First-principles data

formula; symmetry; system; theory; result; lab value
CuZnTlP4 (copper zinc thallium phosphide); I-4m2; element: Tl; a learned potential, harmonic, on a structure that the potential relaxed and DFT didn't; "ratio of the lowest phonon gap's upper edge to its lower (1 if there is no gap) by a learned potential 1.1; zero-point energy by a learned potential 39.1 meV per atom; vibrational entropy at 298 K by a learned potential 241.5 J/(mol K); mean frequency of Tl's vibrations by a learned potential 29 cm⁻¹; root-mean-square displacement of Tl along one axis at 298 K by a learned potential 0.214 Å"; -
SiGe; P-6m2; -; PET-OMAD-S (machine-learned potential); entropy at 298.15 K 53.08 J/(mol K); -
BaGeF6; R-3m; -; r2SCAN, quasi-harmonic to first order, at constant pressure; heat capacity at constant pressure at 300 K by r2SCAN 168.8 J/(mol K); -
ZnTe (zinc telluride); F-43m; at 4.5 GPa; PET-OMAD-S (machine-learned potential); "mean linear thermal expansion coefficient at 300 K 3.251 10⁻⁶/K; mean Grüneisen parameter at 300 K 0.451; heat capacity at constant pressure at 300 K 47.60 J/(mol K); entropy at 298.15 K 79.26 J/(mol K)"; "ZnTe (F-43m) at ambient pressure: linear thermal expansion coefficient 8.2 10⁻⁶/K (300 K); ZnTe (sphalerite, F-43m) at ambient pressure: heat capacity 51 J/(mol K) (298 K); ZnTe (zincblende, F-43m) at ambient pressure: Grüneisen parameter 0.07 (low-temperature limit, from thermal expansion), standard entropy 77.8 J/(mol K) (298 K)"
LiCa4B3O9; P1; -; a learned potential, harmonic, on a structure that the potential relaxed and DFT didn't; "ratio of the lowest phonon gap's upper edge to its lower (1 if there is no gap) by a learned potential 1.2; zero-point energy by a learned potential 89.9 meV per atom; vibrational entropy at 298 K by a learned potential 280 J/(mol K)"; -
L11 PtCu; R-3m; -; GGA-PBEsol; entropy at 298.15 K 72.54 J/(mol K); -
LuNi4P2 (lutetium nickel phosphide); P42/mnm; -; PBEsol+DMFT at 600 K with a fixed double counting, paramagnetic; "paramagnet's gap by DMFT 0.0 eV; mass enhancement by DMFT 1.3; electronic heat capacity coefficient γ by DMFT, per formula unit 12.2 mJ/(mol K²); largest instantaneous local moment along one axis by DMFT 1.01 μB; paramagnet's largest lasting local moment along one axis by DMFT 0.1 μB"; band gap 0 eV (a metal, no gap), Sommerfeld coefficient 15.61 mJ/(mol K²) (below 10 K, from the heat capacity, on a polycrystal)
La3Au3Sb4; I-43d; -; PET-MAD, harmonic, on a structure that the potential relaxed and DFT didn't; "ratio of the lowest phonon gap's upper edge to its lower (1 if there is no gap) by a learned potential 1.13; zero-point energy by a learned potential 16.8 meV per atom; vibrational entropy at 298 K by a learned potential 479 J/(mol K)"; -
CaCdN (calcium cadmium nitride); P4/nmm; -; PBEsol, harmonic, at constant volume; harmonic heat capacity at 298 K by PBEsol 66.0 J/(mol K); -
HoPd4Ge3 (holmium palladium germanide); P4/mmm; -; PBEsol, quasi-harmonic to first order, at constant pressure, with the electrons' part, if any; heat capacity at constant pressure at 300 K by PBEsol 199.2 J/(mol K); -
rocksalt ScSe; Fm-3m; at: L; r2SCAN+rVV10, harmonic; "ratio of the lowest phonon gap's upper edge to its lower (1 if there is no gap) by r2SCAN 1; zero-point energy by r2SCAN 29.4 meV per atom; vibrational entropy at 298 K by r2SCAN 69.4 J/(mol K); lowest phonon at L (negative if imaginary) by r2SCAN 55 cm⁻¹"; -
Ho2CBi; P63/mmc; -; PBEsol, quasi-harmonic to first order, at constant pressure, with the electrons' part, if any; heat capacity at constant pressure at 300 K by PBEsol 94.0 J/(mol K); -
ZrIrSn; Pnma; element: Sn; a learned potential, harmonic, on a structure that the potential relaxed and DFT didn't; "ratio of the lowest phonon gap's upper edge to its lower (1 if there is no gap) by a learned potential 1; zero-point energy by a learned potential 25.6 meV per atom; vibrational entropy at 298 K by a learned potential 114.0 J/(mol K); mean frequency of Sn's vibrations by a learned potential 156 cm⁻¹; root-mean-square displacement of Sn along one axis at 298 K by a learned potential 0.078 Å"; -
KSr3PaO6 (potassium strontium protactinium oxide); R-3c; element: Sr; r2SCAN, harmonic, at constant volume; harmonic heat capacity at 298 K by r2SCAN 239 J/(mol K); -
RbLiAl2Se4 (rubidium lithium aluminum selenide); Ima2; -; a learned potential, harmonic, at constant volume, on a structure that the potential relaxed and DFT didn't; harmonic heat capacity at 298 K by a learned potential 180.0 J/(mol K); -
intermetallic Cu3Ni; P-6m2; -; PET-OMAD-S (machine-learned potential); entropy at 298.15 K 121.84 J/(mol K); -